Calculated properties

Formula	Symmetry	Theory	Remark	E<sub>form</sub> [eV per atom]	measured
Li<sub>4</sub>CuNBrCl	Imm2	DFT (PBEsol)	-	-1.04	-
Rb<sub>2</sub>GaF<sub>5</sub> (rubidium gallium fluoride)	P4/mmm	r2SCAN meta-GGA	-	-3.05	-
Hf-Ni-Cd-Al compound Hf<sub>16</sub>Ni<sub>31</sub>CdAl<sub>16</sub>	I-43m	DFT (PBEsol)	-	-0.61	-
Mn-Ni-Cu compound MnNiCu<sub>5</sub>	Cm	HSE06 hybrid DFT	not the ground state; doubtful: it includes the strain energy of another functional's geometry	0.09	-
Cu<sub>2</sub>SCl	Pmn2<sub>1</sub>	r2SCAN meta-GGA	-	-0.46	-
Sr-Mg-Cu-In compound SrMg<sub>2</sub>CuIn	I4mm	vdW-DF2	doubtful: it includes the strain energy of another functional's geometry	-0.23	-
Sn3Ge5Si2O20	P2	r2SCAN meta-GGA	-	-2.00	-
Zr<sub>3</sub>VIn<sub>2</sub>C<sub>2</sub> (zirconium vanadium indium carbide)	P3m1	r2SCAN meta-GGA	-	-0.68	-
CrP<sub>2</sub>N<sub>5</sub>	P1	r2SCAN+rVV10	-	-0.48	-
lithium bifluoride	R-3m	r2SCAN meta-GGA	-	-2.46	formation enthalpy -942.5 kJ/mol (298.15 K, National Bureau of Standards evaluation of thermochemical data)
ZnGa<sub>2</sub>VO<sub>6</sub> (zinc gallium vanadium oxide)	C2/c	r2SCAN+U	-	-2.12	-
YBiAl2S6	Pmn21	r2SCAN meta-GGA	-	-1.27	-
Ti-Mn-Ru-Sn compound TiMnRuSn	I-4m2	r2SCAN meta-GGA	-	-0.37	-
AgBSe<sub>2</sub>	I-42d	MACE-MPA-0 (machine-learned potential)	-	-0.07	-
double perovskite Ba<sub>2</sub>LuRuO<sub>6</sub>	-	r2SCAN meta-GGA	-	-2.76	-
BaHfWO<sub>6</sub> (barium hafnium tungsten oxide)	Pnnm	r2SCAN meta-GGA	-	-3.12	-
Mg<sub>2</sub>HfO<sub>4</sub> (magnesium hafnium oxide)	C2/m	MS-B86bl	-	-2.93	-
La-Ir-In compound La<sub>2</sub>Ir<sub>2</sub>In	P4/mbm	r2SCAN meta-GGA	-	-0.71	-
Li8Zn2Ge3	R-3c	r2SCAN meta-GGA	-	-0.38	-
Ti-Cr-Al compound Ti<sub>3</sub>CrAl<sub>2</sub>	Cmmm	r2SCAN meta-GGA	-	-0.29	-
arsenopyrite-type FeAsSe	-	DFT (PBEsol)	-	-0.44	-
Ba<sub>2</sub>LuNpO<sub>6</sub> (barium lutetium neptunium oxide)	Fm-3m	r2SCAN meta-GGA	-	-3.46	-
SbAl4PAs4	R3m	MACE-MPA-0 (machine-learned potential)	-	-0.32	-
CuSbS	Pmn2<sub>1</sub>	HSE06 hybrid DFT	doubtful: it includes the strain energy of another functional's geometry	-0.10	-
Ca<sub>3</sub>AsN	Pnma	r2SCAN+rVV10	-	-1.33	-
ZnHfNbC	P2/m	optB88-vdW	doubtful: it includes the strain energy of another functional's geometry	-0.53	-
AlPS4	I222	rev-vdW-DF2	-	-0.68	-
MgPtCuAl	F-43m	r2SCAN meta-GGA	-	-0.65	-
Pd<sub>7</sub>ZnAs<sub>2</sub> (palladium zinc arsenide)	I4/mmm	r2SCAN meta-GGA	-	-0.40	-
MoNi2Ga	P4/mmm	RPA@r2SCAN	-	-0.17	-
LAMOX	P1	r2SCAN meta-GGA	-	-2.88	-
Al<sub>2</sub>In<sub>2</sub>SnO<sub>8</sub> (aluminum indium tin oxide)	C2/m	SevenNet-l3i5 (machine-learned potential)	-	-2.13	-